[r2SCAN] V2Ni5Pt2 in P-1, #2: energy above hull (E_hull) = 93 meV atom⁻¹, cohesive energy per atom = 5.13 eV/atom, Fermi-level density of states = 0.89 per eV per atom, bare Sommerfeld coefficient = 18.90 mJ/(mol K²), mass density = 12 g/cm3, formation energy per atom including spin-orbit coupling = -0.247 eV/atom
[r2SCAN] V12ZnAl3 in Pmmm: energy above hull (E_hull) = 92 meV atom⁻¹, cohesive energy per atom = 4.40 eV/atom, Fermi-level density of states = 1.02 per eV per atom, bare Sommerfeld coefficient = 38.4 mJ/(mol K²), mass density = 5.77 g/cm3
[r2SCAN] GdNiZn in P-62m, #189: energy above hull (E_hull) = 6 meV atom⁻¹, cohesive energy per atom = 3.76 eV/atom, Fermi-level density of states = 0.69 per eV per atom, bare Sommerfeld coefficient = 4.86 mJ/(mol K²), mass density = 8.71 g/cm3
[r2SCAN+U] Sr3Cr2TiO9 in C2, #5: constant-volume heat capacity at 50 K = 42 J/(mol K), constant-volume heat capacity at 100 K = 125 J/(mol K), constant-volume heat capacity at 200 K = 238 J/(mol K), constant-volume heat capacity at 298 K = 296 J/(mol K), constant-volume heat capacity at 600 K = 350 J/(mol K), constant-volume heat capacity at 1000 K = 364 J/(mol K)
[PBEsol+DMFT] BaPdO3 in Pm-3m: γ = 3.165 mJ/(mol K²)
[r2SCAN] W2CoIr in P4/mmm, #123: energy above hull (E_hull) = 100 meV atom⁻¹, cohesive energy per atom = 7.00 eV/atom, Fermi-level density of states = 0.42 per eV per atom, bare Sommerfeld coefficient = 3.92 mJ/(mol K²), mass density = 18.28 g/cm3, formation energy per atom including spin-orbit coupling = -0.046 eV/atom
[r2SCAN] Y3C4 in P4/mnc: constant-volume heat capacity at 50 K = 21.7 J/(mol K), constant-volume heat capacity at 100 K = 62.3 J/(mol K), constant-volume heat capacity at 200 K = 110.6 J/(mol K), constant-volume heat capacity at 298 K = 133.7 J/(mol K), constant-volume heat capacity at 600 K = 158.2 J/(mol K), constant-volume heat capacity at 1000 K = 167.3 J/(mol K)
[r2SCAN] amorphous Ni-Au-P (22 at.% Au and 17 at.% P, balance Ni) (remark: a learned potential made the glass; the alloy has partly unmixed): DOS(E_F) = 0.62 per eV per atom, unrenormalised electronic heat capacity coefficient = 1.8 ×10⁻⁴ k_B/K per atom
[r2SCAN] Ca2Pt3Ga5 in Ibam, #72: energy above hull (E_hull) = 0.0 meV atom⁻¹, cohesive energy per atom = 4.42 eV/atom, Fermi-level density of states = 0.31 per eV per atom, bare Sommerfeld coefficient = 7.3 mJ/(mol K²), mass density = 9.07 g/cm3, formation energy per atom including spin-orbit coupling = -0.860 eV/atom
[r2SCAN] HoPd3S4 in Pm-3n, #223: energy above hull (E_hull) = 9 meV atom⁻¹, Fermi-level density of states = 0.42 per eV per atom, bare Sommerfeld coefficient = 8.00 mJ/(mol K²), mass density = 6.89 g/cm3
[r2SCAN] ordered Ca4As0.5P2.5 in I-4, #82: energy above hull (E_hull) = 71 meV atom⁻¹, cohesive energy per atom = 3.88 eV/atom, Fermi-level density of states = 0.77 per eV per atom, bare Sommerfeld coefficient = 12.74 mJ/(mol K²), mass density = 2.73 g/cm3
[r2SCAN] high-pressure rhombohedral KClO3: phonon contribution to the entropy (T = 50 K) = 18.0 J/(mol K), phonon contribution to the entropy (T = 100 K) = 52.0 J/(mol K), phonon contribution to the entropy (T = 200 K) = 101.0 J/(mol K), phonon contribution to the entropy (T = 298 K) = 136.0 J/(mol K), phonon contribution to the entropy (T = 600 K) = 208.5 J/(mol K), phonon contribution to the entropy (T = 1000 K) = 268.0 J/(mol K) [experiment: KClO3 (P21/m): standard entropy = 143.1 J/(mol K) (298.15 K, evaluated compilation)]
[PBEsol+DMFT] Ir2Co in C2/m, #12, (100) face, thickness t = 14.0 Å: γ = 22.977 mJ/(mol K²)
[r2SCAN] BaMgRu2Ge2 in P4mm, #99: energy above hull (E_hull) = 69 meV atom⁻¹, cohesive energy per atom = 4.43 eV/atom, Fermi-level density of states = 0.51 per eV per atom, bare Sommerfeld coefficient = 7.20 mJ/(mol K²), mass density = 6.40 g/cm3
[r2SCAN] NiCoAs2S2 in P21: energy above hull (E_hull) = 14 meV atom⁻¹, cohesive energy per atom = 3.92 eV/atom, Fermi-level density of states = 0.21 per eV per atom, bare Sommerfeld coefficient = 2.88 mJ/(mol K²), mass density = 6.16 g/cm3
[r2SCAN] Pd4ZnAl3 in R-3m: energy above hull (E_hull) = 21 meV atom⁻¹, cohesive energy per atom = 4.40 eV/atom, Fermi-level density of states = 0.33 per eV per atom, bare Sommerfeld coefficient = 6.16 mJ/(mol K²), mass density = 8.40 g/cm3